Calculated properties

[r2SCAN] cubic BaSr3Pd (Pm-3m): mean imaginary relative permittivity ε″ due to interband transitions in the 800–2500 nm range = 23.8, average C_abs/V of a small sphere in water (λ = 700–1350 nm) = 9.9 μm² per μm³, average C_abs/V of a small sphere in water (λ = 400–700 nm) = 45.5 μm² per μm³
[r2SCAN] BiVO4 (Pmn21): computed smallest direct gap = 2.92 eV
[HSE06] trigonal Sr2Hg2PbBi (P3m1): ρ_calc = 8.45 g/cc
[PET-MAD-S 1.6 (machine-learned potential)] 4H-ZnS (P63mc): mean atomic volume = 20 Å3/atom [lab value: volume 19.81 Å³/atom (4-layer polytype, diffraction)]
[PBEsol] wurtzite MgSe (P63mc): lowest zone-centre optic mode frequency (negative when imaginary) = 53.81 cm-1, average κ_L at 300 K = 16.89 W/m·K, in-plane (⊥ c) lattice thermal conductivity at 300 K = 16.01 W/m·K, lattice thermal conductivity κ_L along c at 300 K = 18.66 W/m·K, isotropic average of the lattice thermal conductivity tensor at 300 K in the absence of isotopic disorder = 18.05 W/m·K
[r2SCAN] RbYO2 (R-3m): mean atomic volume = 17 Å3/atom
[PET-OMAD-S (machine-learned potential)] NbFeAs (F-43m): incompressibility = 176 GPa
[r2SCAN+rVV10] hexagonal Na3Bi (P63/mmc): ρ_calc = 3.81 g/cc, decomposition energy ΔE_d (compound minus competing phases) = -127 meV per atom, cohesion energy = 1.98 eV/atom [lab value: density 3.7 g/cm³ (X-ray density)]
[r2SCAN] Th2AsO3 (I4/mmm): ρ_calc = 9.21 g/cc, cohesion energy = 7.29 eV/atom
[PET-OMAD-S (machine-learned potential)] L12 ScGa3, -1.5% (111) biaxial strain: lowest zone-centre optic mode frequency (negative when imaginary) = 126.2 cm-1
[the Bethe-Salpeter equation for an X-ray absorption spectrum (on r2SCAN's bands)] rhombohedral NH3OF4 (R3): BSE absorption cross-section at the first N K-edge peak = 17.715 Mb
[r2SCAN+rVV10] rhombohedral HgScAsI2 (R3m): mean atomic volume = 31 Å3/atom